Simulation summary

| crystal | space group | system | method | result | observed |
|---|---|---|---|---|---|
| ordered W0.75Mo0.25TeSe | P-6m2, hexagonal | - | r2SCAN+rVV10 shifted to the HSE06 gap | computed blueshift of the absorption onset from the bandgap 0.86 eV; direct optical absorption onset E_onset at 10 μm⁻¹ 1.61 eV; direct contribution to the absorption coefficient at 589 nm 20 per μm; maximum theoretical PV efficiency for a 0.5-micrometer-thick absorber (direct absorption only) 10.5 % | - |
| Al4As2O9 | Pbam, orthorhombic | - | r2SCAN | square root of the a-axis mean-square displacement of O at 298 K 0.077 angstrom; root mean square displacement (RMSD) of O along the crystallographic b axis at 298 K 0.076 angstrom; square root of the c-axis mean-square displacement (MSD) of O at 298 K 0.071 angstrom | - |
| ordered Mg0.25Cd0.25Zn0.5Te | P-42m, tetragonal | - | mBEEF | directional harmonic mean hole mass ⟨1/mh*⟩⁻¹ 0.299 m0 | - |
| Ta3WB4 | Amm2 | - | r2SCAN | imaginary part of the dielectric constant at a wavelength of 633 nm 22 | - |
| Y2MnGaC | P4/mmm | - | r2SCAN | largest sphere-integrated spin magnetisation 3.06 μB | - |
| K2La2IrO7 | R-3c, rhombohedral | Ir-193 Mossbauer data | r2SCAN | isomeric shift of iridium referred to Ir metal 1.05 mm/s | - |
| K2NaP | P6_3/mmc, hexagonal | - | r2SCAN | computed minimum vertical gap between the valence and conduction bands 0.82 eV | - |
| La2NiPd4Ga3 | P-4m2, tetragonal | - | r2SCAN | density of states at the Fermi level 0.68 per eV per atom | - |
| VMo3S7Se | Cm | - | MGGAC | electronic DOS in a window of about ±0.4 eV centered on the Fermi energy 0.278 states/eV per atom | - |
| GaP0.25As0.75 | P6_3mc, hexagonal | random solid solution | HSE06 | computed band-gap energy 1.60 eV | GaP0.25As0.75 (alloy, F-43m): band gap = 1.72 eV (film, photoluminescence) |
| Bi4V2O11 | Cm, monoclinic | - | r2SCAN | electron effective mass m* 2.90 m0 | - |
| ThSbTe | P4/nmm, tetragonal | - | r2SCAN+rVV10 | Th 6d orbital occupancy per atom 2.7; Th 5f orbital occupancy per atom 0.6; mean energy of the filled thorium 5f states measured from the Fermi level -2.21 eV; Sb 5s orbital occupancy per atom 1.6; mean energy of the filled antimony 5s states measured from the Fermi level -9.81 eV; Sb 5p orbital occupancy per atom 3.3 | - |